ceria (CeO2) in Fm-3m, at 2 GPa; HSE06; computed smallest direct gap: 3.788 eV; vs experiment: CeO2 (fluorite, Fm-3m) at ambient pressure: smallest direct gap = 3.37 eV (powder, diffuse reflectance)